Q: What does r²SCAN give for In2Al2As2PSb in Amm2, #38?
A: The calculated band gap E_g is 0.69 eV.

Q: What does r²SCAN give for BaTe3 (barium tritelluride) in P-421m, #113 (+1.2% uniaxial strain along [100])?
A: The calculated band gap E_g is 0.88 eV.

Task: estimate the PBE result for InGaAlP3 in P3m1 (-1% biaxial strain in the (0001) plane).
Answer: calculated band gap E_g 1.28 eV

Task: estimate the PBEsol result for HgH2 (mercury(II) hydride) in P42/mnm, #136.
Answer: calculated band gap E_g 1.55 eV

Task: estimate the HSE06@PBE result for Na3SI in R3 (on the lattice of Ag3SI).
Answer: calculated band gap E_g 4.02 eV

Task: estimate the HSE06 result for RbAuI3 in C2/m, #12.
Answer: calculated band gap E_g 1.17 eV
Experimentally, it has a band gap of 1.11 eV (distorted double perovskite, monoclinic, powder absorption spectroscopy).

Task: estimate the HSE06 result for CsLuS2 in P63/mmc, #194.
Answer: calculated band gap E_g 3.04 eV

Q: What does PBE give for Na3Ca2Ir3O12 in P-62m?
A: The calculated band gap E_g is 0.00 eV.

Task: estimate the HSE06 result for Na3AgCu2O6 in C2/m, #12.
Answer: calculated band gap E_g 2.40 eV

Task: estimate the r²SCAN result for NaPdTl2 in Fm-3m, #225.
Answer: calculated band gap E_g 0.00 eV

Task: estimate the PBE result for Sm2Zn7 in Cmcm, #63 (remark: 4f levels left out).
Answer: calculated band gap E_g 0.00 eV

Q: What does r²SCAN+rVV10 give for SrOsH8 in Ccce, #68?
A: The calculated band gap E_g is 4.00 eV.

Task: estimate the PBE result for MgZr2Re in Fm-3m.
Answer: calculated band gap E_g 0.00 eV

Q: What does HSE06@PBE give for the (010) face of SnGe2Te3 in Cm, #8 (6.4 Å film)?
A: The calculated band gap E_g is 0.86 eV.

Task: estimate the LDA result for PtB (platinum monoboride) in P63/mmc, #194.
Answer: calculated band gap E_g 0.00 eV

Task: estimate the HSE06@PBE result for B3 beryllium selenide (+1.5% uniaxial strain along [111]).
Answer: calculated band gap E_g 3.41 eV
As measured, unstrained BeSe (adamantine, F-43m) has a band gap of 4.3 eV (300 K).

Q: What does LDA give for BaScGeH in P-6m2, #187?
A: The calculated band gap E_g is 0.00 eV.

Q: What does r²SCAN+rVV10 give for RbMgI3 (rubidium magnesium iodide) in R-3, #148?
A: The calculated band gap E_g is 4.13 eV.

Task: estimate the HSE06 result for LiHS (lithium hydrogen sulfide) in Pnma, #62.
Answer: calculated band gap E_g 5.06 eV

Q: What does DD-r²SCANH with spin-orbit coupling give for K2LaIO6 in P-31c, #163?
A: The calculated band gap E_g is 5.92 eV.

Q: What does HSE06 give for MgZn2O3 in I4/mmm (-2.25% uniaxial strain along [001])?
A: The calculated band gap E_g is 3.44 eV.
In experiments on MgZn2O3 (alloy, P63mc), the band gap is 3.99 eV (film, optical transmission).

Q: What does r²SCAN+rVV10 give for NaRuO2 in R-3m?
A: The calculated band gap E_g is 0.00 eV.

Q: What does LDA give for BiAlS3 in R3c, #161 (at 1.5 GPa)?
A: The calculated band gap E_g is 1.10 eV.

Task: estimate the PBEsol result for Pd in Fm-3m (at 5 GPa).
Answer: calculated band gap E_g 0.00 eV
Measurements on Pd (Fm-3m) at ambient pressure find a band gap of 0 eV (a metal, no gap).